First-principles data

Crystal & Symmetry & Method & Result & experiment \\
\hline
Y6MnAs2 & P-62m & r²SCAN with spin–orbit coupling & magnetic anisotropy constant -0.17 MJ/m³; magnetic anisotropy energy -0.24 meV per magnetic atom; spin magnetisation 0.07 T & - \\
Pd5Pt4Au & P4/mmm & r²SCAN with spin–orbit coupling & magnetic anisotropy constant 0.99 MJ/m³; magnetic anisotropy energy 0.11 meV per magnetic atom; spin magnetisation 0.19 T & - \\
ZrTi2Co9 & R-3m & r²SCAN with spin–orbit coupling & magnetic anisotropy constant 0.90 MJ/m³; magnetic anisotropy energy 0.077 meV per magnetic atom; magnetic anisotropy field 2.7 T; magnetic hardness parameter 1.27; bound on the energy product 140 kJ/m³; spin magnetisation 0.84 T & - \\
VCu$_5$Al$_2$ & P4/mmm, no. 123 & r²SCAN with spin–orbit coupling & magnetic anisotropy constant -0.042 MJ/m³; magnetic anisotropy energy -0.027 meV per magnetic atom & - \\
SrMn4O8 & C2/m & r²SCAN with spin–orbit coupling & magnetic anisotropy constant 1.23 MJ/m³; magnetic anisotropy energy 0.35 meV per magnetic atom; magnetic anisotropy field 3.4 T; magnetic hardness parameter 1.38; bound on the energy product 161 kJ/m³; spin magnetisation 0.90 T & - \\
MgIrAsO$_6$ & P$\bar{3}$1c, no. 163 & r²SCAN with spin–orbit coupling & magnetic anisotropy constant -4.30 MJ/m³ & - \\
MnRhGe & Ima2, no. 46 & r²SCAN with spin–orbit coupling & magnetic anisotropy constant 0.23 MJ/m³; magnetic anisotropy energy 0.064 meV per magnetic atom; magnetic anisotropy field 0.55 T; magnetic hardness parameter 0.50; bound on the energy product 228 kJ/m³; spin magnetisation 1.07 T & - \\
Pd$_6$PtCu$_2$ & P4$_2$/mnm, no. 136 & r²SCAN with spin–orbit coupling & magnetic anisotropy constant -0.36 MJ/m³; magnetic anisotropy energy -0.041 meV per magnetic atom; spin magnetisation 0.17 T & - \\
TlCo$_2$O$_4$ & P2/m, no. 10 & r²SCAN with spin–orbit coupling & magnetic anisotropy constant 0.067 MJ/m³; magnetic anisotropy energy 0.038 meV per magnetic atom & - \\
Fe$_2$Pt$_3$Ag & P4/mmm, no. 123 & r²SCAN with spin–orbit coupling & magnetic anisotropy constant 3.24 MJ/m³; magnetic anisotropy energy 0.89 meV per magnetic atom; magnetic anisotropy field 8.2 T; magnetic hardness parameter 2.04; bound on the energy product 195 kJ/m³; spin magnetisation 0.99 T & - \\
Sc2MnRu3 & P63/mmc & r²SCAN with spin–orbit coupling & magnetic anisotropy constant 0.87 MJ/m³; magnetic anisotropy energy 0.52 meV per magnetic atom & - \\
NaCrSe$_2$ & R$\bar{3}$m, no. 166 & r²SCAN with spin–orbit coupling & magnetic anisotropy constant -0.051 MJ/m³; magnetic anisotropy energy -0.026 meV per magnetic atom; spin magnetisation 0.42 T & saturation moment per atom 0.75 μB (single crystal, in a saturating field, 2 K, SQUID magnetometry) \\
V2Co2Pd & P4/mbm & r²SCAN with spin–orbit coupling & magnetic anisotropy constant 0.28 MJ/m³; magnetic anisotropy energy 0.053 meV per magnetic atom & - \\
Ti$_3$VIn$_2$N$_2$ & P3m1, no. 156 & r²SCAN with spin–orbit coupling & magnetic anisotropy constant 0.092 MJ/m³; magnetic anisotropy energy 0.065 meV per magnetic atom & - \\
V$_2$RhGe & P2$_1$/m, no. 11 & r²SCAN with spin–orbit coupling & magnetic anisotropy constant 0.19 MJ/m³; magnetic anisotropy energy 0.032 meV per magnetic atom; spin magnetisation 0.10 T & - \\
La2CrGa6 & Fm-3m & r²SCAN with spin–orbit coupling & magnetic anisotropy constant 0.089 MJ/m³; magnetic anisotropy energy 0.10 meV per magnetic atom & - \\
FePt$_6$Sn & P4/mmm, no. 123 & r²SCAN with spin–orbit coupling & magnetic anisotropy constant -0.66 MJ/m³; magnetic anisotropy energy -0.51 meV per magnetic atom & - \\
KPbMnCl$_6$ & C2/c, no. 15 & r²SCAN with spin–orbit coupling & magnetic anisotropy constant 0.28 MJ/m³; magnetic anisotropy energy 0.45 meV per magnetic atom; spin magnetisation 0.18 T & - \\
Y3Fe6CoNi2 & R-3m & r²SCAN with spin–orbit coupling & magnetic anisotropy constant -0.96 MJ/m³; magnetic anisotropy energy -0.12 meV per magnetic atom; spin magnetisation 1.00 T & - \\
Mn$_2$Au & I4/mmm, no. 139 & r²SCAN with spin–orbit coupling & magnetic anisotropy constant -9.71 MJ/m³; magnetic anisotropy energy -1.4 meV per magnetic atom & - \\
NaRhTeO$_6$ & P$\bar{3}$1c, no. 163 & r²SCAN with spin–orbit coupling & magnetic anisotropy constant -3.98 MJ/m³; magnetic anisotropy energy -2.9 meV per magnetic atom; spin magnetisation 0.20 T & - \\
Ni$_2$Rh & C2/c, no. 15 & r²SCAN with spin–orbit coupling & magnetic anisotropy constant 0.40 MJ/m³; magnetic anisotropy field 1.2 T; magnetic hardness parameter 0.82; bound on the energy product 150 kJ/m³; spin magnetisation 0.87 T & - \\
MnPt$_6$Au & P4/mmm, no. 123 & r²SCAN with spin–orbit coupling & magnetic anisotropy constant -0.75 MJ/m³; magnetic anisotropy energy -0.58 meV per magnetic atom & - \\
CaFe$_{12}$B$_6$ & R$\bar{3}$m, no. 166 & r²SCAN with spin–orbit coupling & magnetic anisotropy constant -0.46 MJ/m³; magnetic anisotropy energy -0.048 meV per magnetic atom; spin magnetisation 1.55 T & - \\
SrIn$_2$CrF$_8$ & P$\bar{1}$, no. 2 & r²SCAN with spin–orbit coupling & magnetic anisotropy constant 0.33 MJ/m³; magnetic anisotropy energy 0.38 meV per magnetic atom; magnetic anisotropy field 3.2 T; magnetic hardness parameter 2.51; bound on the energy product 13 kJ/m³; spin magnetisation 0.26 T & - \\
TaCo$_2$Pd & P4/mmm, no. 123 & r²SCAN with spin–orbit coupling & magnetic anisotropy constant 0.41 MJ/m³; magnetic anisotropy energy 0.067 meV per magnetic atom; spin magnetisation 0.20 T & - \\
Ni4IrPt4 & I4/mmm & r²SCAN with spin–orbit coupling & magnetic anisotropy constant 9.48 MJ/m³; magnetic anisotropy energy 1.4 meV per magnetic atom; magnetic anisotropy field 39 T; magnetic hardness parameter 5.63; bound on the energy product 75 kJ/m³; spin magnetisation 0.61 T & - \\
SrRu2O6 & P63/mcm & r²SCAN with spin–orbit coupling & magnetic anisotropy constant 3.29 MJ/m³; magnetic anisotropy energy 1.3 meV per magnetic atom & - \\
Cr$_2$RhC & R$\bar{3}$m, no. 166 & r²SCAN with spin–orbit coupling & magnetic anisotropy constant 1.00 MJ/m³; magnetic anisotropy energy 0.14 meV per magnetic atom & - \\
B19 VPt & - & r²SCAN with spin–orbit coupling & magnetic anisotropy constant 2.56 MJ/m³; magnetic anisotropy energy 0.46 meV per magnetic atom & - \\
Co$_3$Ni$_{13}$ & Amm2, no. 38 & r²SCAN with spin–orbit coupling & magnetic anisotropy constant 0.71 MJ/m³; magnetic anisotropy energy 0.047 meV per magnetic atom; magnetic anisotropy field 1.7 T; magnetic hardness parameter 0.90; bound on the energy product 216 kJ/m³; spin magnetisation 1.04 T & - \\
Rb$_3$Mg$_2$MnCl$_9$ & P$\bar{3}$m1, no. 164 & r²SCAN with spin–orbit coupling & magnetic anisotropy constant 0.0031 MJ/m³; magnetic anisotropy energy 0.0073 meV per magnetic atom & - \\